AlNb (space group Cmmm) by DFT-r2SCAN -> V/N 16.7 Å³ per atom
orthorhombic NaClO₄ (space group Cmcm) by DFT-r2SCAN -> V/N 13.2 Å³ per atom [experimental value: volume = 13.58 Å³/atom (diffraction)]
TmKBr₄ (space group C2/c) by r²SCAN+rVV10 -> V/N 41.5 Å³ per atom
β-Mg₂Si by DFT-r2SCAN -> V/N 21.2 Å³ per atom [experimental value: volume = 21.22 Å³/atom (diffraction)]
InPt₂Ti₂Sb (space group I4̄2d), under biaxial strain of +1.2% in the (001) plane by DFT-r2SCAN -> V/N 20.0 Å³ per atom
GaSrLiP₂ (space group C2/m) by DFT-r2SCAN -> V/N 21.0 Å³ per atom
In₂SrBa₂O₆ (space group C2/m) by SevenNet-0 (machine-learned potential) -> V/N 20.0 Å³ per atom
RbSiS₃ (space group P1̄) by r²SCAN+rVV10 -> V/N 25.2 Å³ per atom
MnPt12In3 (space group P4/mmm) by DFT-r2SCAN -> V/N 15.9 Å³ per atom
AlGa₂ScO₆ (space group C2/m) by DFT-PBEsol -> V/N 10.1 Å³ per atom
AuCuTi (space group I4mm) by DFT-r2SCAN -> V/N 15.1 Å³ per atom
La₂LiC₃O₉F (space group P6̄m2) by DFT-r2SCAN -> V/N 11.8 Å³ per atom
PdCoSrO₆ (space group P312) by BEEF-vdW -> V/N 13.7 Å³ per atom
antiperovskite SnFe₃N by DFT-r2SCAN -> V/N 12.0 Å³ per atom
Cd₂Ba (space group Imma) by DFT-PBEsol -> V/N 30.2 Å³ per atom
Ag₄Au (space group I4/mmm) by DFT-r2SCAN -> V/N 17.3 Å³ per atom
AlPdSrSi₂ (space group I4̄m2) by BEEF-vdW -> V/N 18.9 Å³ per atom
ordered PtSe₁.₇₅S₀.₂₅ (space group P3m1) by rev-vdW-DF2 -> V/N 21.1 Å³ per atom
CsBrCl₂ (space group P6₃/mmc) by DFT-r2SCAN -> V/N 51.1 Å³ per atom
AgCa (space group Cmcm) by AM05 -> V/N 26.3 Å³ per atom [experimental value: volume = 27.22 Å³/atom (diffraction)]
Pd8Cu2Bi (space group C2/m) by DFT-r2SCAN -> V/N 15.1 Å³ per atom
AuRbO₂ (space group C2/m) by DFT-PBEsol -> V/N 18.3 Å³ per atom [experimental value: AuRbO2 (Cmcm): volume = 20.89 Å³/atom (diffraction)]
Sr4GeN4 (space group C2/c) by DFT-r2SCAN -> V/N 18.2 Å³ per atom
BiLiF₆ (space group P312) by DFT-HSE06 -> V/N 13.6 Å³ per atom [experimental value: BiLiF6 (R-3): volume = 13.55 Å³/atom (diffraction)]
PtPd₆IrCo₂ (space group P4/nmm) by DFT-r2SCAN -> V/N 14.2 Å³ per atom
HfOsIrAl (space group F-43m) by PET-OMAD-S+D3(BJ) (machine-learned potential) -> V/N 14.8 Å³ per atom
SrIn2SnO6 (space group R-3), -0.5% biaxial strain in the (0001) plane by SevenNet-l3i5 (machine-learned potential) -> V/N 16.1 Å³ per atom
Zn₄Si₃GeO₁₂ (space group P1̄), 2.5 GPa by DFT-HSE06 -> V/N 8.4 Å³ per atom
AgTlLiCl₃ (space group P2₁/m) by r²SCAN+rVV10 -> V/N 23.5 Å³ per atom
PdNiCo₃Fe₅ (space group Cm), uniaxial strain ε = +0.75% along [010] by SevenNet-0 (machine-learned potential) -> V/N 11.9 Å³ per atom
CuInSn2O6 (space group R3), -4.5% uniaxial strain along [0001] by PET-OMat-S (machine-learned potential) -> V/N 12.6 Å³ per atom
Sc₃SbS (space group C2/c) by DFT-r2SCAN -> V/N 21.9 Å³ per atom